r2SCAN predicts that FePbF₆ (space group R3̄, no. 148) has a magnetic moment of 0.52 μB/atom.

r2SCAN predicts that BaCu₂Se₂ (space group I4/mmm, no. 139) has a quadrupole coupling size (Cu) of 1.32 MHz, a highest NQR line (Cu) of 0.662 MHz, a field gradient Vzz (Se) of 0.45 ×10²¹ V/m² and a field gradient's asymmetry (Se) of 0.00.

r2SCAN predicts that CaGeF6 (space group Fm-3m) has a bulk over shear modulus of 2.44, a longitudinal sound speed of 5.99 km/s, a transverse sound speed of 3.08 km/s, a mean sound speed of 3.45 km/s, a Debye temperature of 404 K and a minimum lattice thermal conductivity of 1.0 W/(m K).

r²SCAN+U+rVV10 gives manganese tetrafluoride (MnF₄) (space group P2₁/c, no. 14) a mean on site force constant (Mn) of 630 N/m and a mean on site force constant (F) of 182 N/m.

r2SCAN gives Hf₂Ti₃Ge₄ (space group P2₁/c, no. 14) a states at the Fermi level per eV per atom of its element (Hf 5d) of 0.66, a states at the Fermi level per eV per atom of its element (Ti 3d) of 1.12, a states at the Fermi level per eV per atom of its element (Ge 4s) of 0.008 and a states at the Fermi level per eV per atom of its element (Ge 4p) of 0.097.

r²SCAN+U predicts that Ce3Th2O9 (space group Cm) has a spin polarisation of current of 100 %.

r2SCAN gives Co₂MoAl (space group P4/mmm, no. 123) a plasma frequency of 4.61 eV, a rms Fermi velocity of 5.65 ×10⁵ m/s, a resistivity times mean free path of 14.0 ×10⁻¹⁶ Ω m², a lowest plasma frequency of 3.79 eV, a highest plasma frequency of 4.97 eV and a resistivity times mean free path along best axis of 12.4 ×10⁻¹⁶ Ω m².

PBEsol predicts that SmFe₂Si₂ (space group I4/mmm, no. 139) has a density of 7.10 g/cm³ and a states at Fermi level of 0.79 per eV per atom.

r²SCAN with HSE06 band edges gives F on S's site in SrLa2S2F4 (space group I4/mmm) (remark: further charges may be stable) a transition level above valence band (+1/0) of 2.70 eV and a transition level below conduction band (+1/0) of 0.04 eV.

r2SCAN predicts that MgCu2Ga (space group Fm-3m) has a colour CIELAB (L*) of 80, a colour CIELAB (a*) of -7, a colour CIELAB (b*) of -8 and a colour CIELAB (C*) of 10.

PET-MAD-S 1.6 (machine-learned potential) gives Ba₂Cd₃AgGe₄ (space group C222, no. 21) a formation energy of -0.43 eV/atom.

TPSS predicts that calcium nitride chloride (Ca₂NCl) (space group R3̄m, no. 166) (+1.5% [11̄00]/[112̄0] shear strain) (remark: doubtful) has a hole mass (harmonic mean over directions) of 2.364 m_e.

HSE06+D3 gives zinc-blende GeSi (space group F-43m) a volume of 20.7 Å³/atom.

r2SCAN predicts that Re₂C (space group P6₃/mmc, no. 194) has a bulk modulus of 426 GPa. In the lab, it shows a bulk modulus of 375 GPa (single crystal, single-crystal XRD under compression).

PBE0 gives the hydrogen–vacancy complex (Hᵢ–V_B) in cubic boron nitride (remark: v_B(-3) may not be converged) a binding energy (positive if they attract) (v_B(-3) + H_i(+1) → v_B–H_i(-2)) of 7.41 eV.

r²SCAN+rVV10 gives Rb₂CeSnS₄ (space group P2/m, no. 10) an energy above hull of 63 meV/atom, a cohesive energy of 4.21 eV/atom, a density of 4.08 g/cm³ and a formation energy with spin-orbit coupling of -1.487 eV/atom.

linear response in r²SCAN predicts that SrCuAl3 (space group I4mm) has an electron-phonon coupling λ in r2SCAN of 0.31.

r2SCAN gives La2Ag2In (space group Cmmm) a mean Bader basin volume (La) of 24.6 Å³, a mean Bader basin volume (Ag) of 25.4 Å³ and a mean Bader basin volume (In) of 33.6 Å³.

r²SCAN+rVV10 with HSE06 band edges predicts that Sr on In's site in SrIn2S4 (space group Fddd) (site 32h at 0.09 0 0.95) (remark: further charges may be stable) has a zero phonon line (electron capture at charge 0) of 2.19 eV, a relaxation energy (electron capture at charge 0) of 0.69 eV, a mean phonon energy (electron capture at charge 0) of 31 meV, a lower bound on the Huang Rhys factor (electron capture at charge 0) of 21.9, a classical barrier to nonradiative capture (electron capture at charge 0) of 0.83 eV and an emission peak if radiative (electron capture at charge 0) of 1.51 eV.

r2SCAN gives La2Au5Al5 (space group Pmmm) an electrons per atom (filled shells, Al 3p) of 2.4 and a band centre from the Fermi level (filled shells, Al 3p) of -3.56 eV.

r2SCAN gives La₃PdAg₃ (space group Imm2, no. 44) a shear modulus of 11.3 GPa, a Young's modulus of 31.7 GPa, a Poisson ratio of 0.40, a density of 7.51 g/cm³, a hydrostatic bulk modulus of 51.0 GPa and a universal anisotropy index of 1.6.

r²SCAN+rVV10 predicts that Ba₄U₃S₁₀ (space group I4/mmm, no. 139) has a formation energy of -2.07 eV/atom.

r²SCAN+rVV10 predicts that Li₃Pm₃ZrSe₈ (space group R3̄m, no. 166) has an electron density of states mass of 0.56 m_e, an effective density of conduction states at 300 K of 1.1e+19 per cm³, a distance to the next conduction band of 0.14 eV, a hole mass of 0.78 m_e, a hole density of states mass of 1.9 m_e and an effective density of valence states at 300 K of 6.4e+19 per cm³.

r²SCAN with spin–orbit coupling predicts that V₃P₂ (space group Pnma, no. 62) has a magnetic anisotropy energy of 0.0039 meV per magnetic atom.